Calculated properties

* CdAg6Al (P4/mmm): PET-MAD-S 1.6 (machine-learned potential) frequency of the lowest Γ-point optical mode (negative values denote imaginary frequencies) 58.65 cm-1
* Ca₂SrO₃ (No. 164), 600 K: r²SCAN a-axis phonon thermal conductivity κph 4.5 W/mK, LTC along the b-axis 4.5 W/mK, lattice thermal conductivity κl in the c direction 4.0 W/mK
* AgIrS₂O₈ (No. 12), silver-site strontium, in the growth limit that most favours this defect: r²SCAN with HSE06 band edges (remark: further charges may be stable) energy of defect formation with the Fermi level at the gap centre 1.61 eV
* Fe₂ZrSc (No. 123): r²SCAN Sc magnetic moment -0.51 Bohr magnetons, Zr magnetic moment -0.57 Bohr magnetons, Fe magnetic moment 2.44 Bohr magnetons
* MgHg3S2Se2 (R3m), +2% biaxial strain in the (0001) plane: PBE0-1/3 calculated energy band gap 1.6 eV
* ZnN₆ (No. 14): HSE06+D3 calculated energy band gap 5.0 eV
* Ag2TiSnS4 (Pmn21): r²SCAN zz component of the Sn electric-field-gradient tensor in its principal axis system -6.66 ×10²¹ V/m², EFG asymmetry parameter η at the Sn site 0.52
* MgGeAs₂ (No. 115): HSE (remark: doubtful) calculated energy band gap 0.3 eV
* HfSr₂S₄ (No. 55): r²SCAN+rVV10 hole mass along the b-axis 0.58 m_e, hole mass parallel to the c-axis 0.76 m_e, a-axis hole effective mass 1.6 m_e
* Ba2AgGa7 (P-4m2): r²SCAN smallest gallium–gallium separation d_min 2.65 Å, nearest-neighbour bond length d(Ag–Ga) 2.67 Å, nearest-neighbour bond length d(Ba–Ga) 3.46 Å
* Ga₃MgCa₄ (No. 123): r²SCAN C11 84.5 GPa, C12 0.1 GPa, C13 27.5 GPa, C33 55.1 GPa, C44 42.2 GPa, C66 9.8 GPa
* BiCdS2Cl (Pnma): r²SCAN+rVV10 average volume per atom 24 Å³/atom [measured: volume 23.76 Å³/atom (293 K, diffraction)]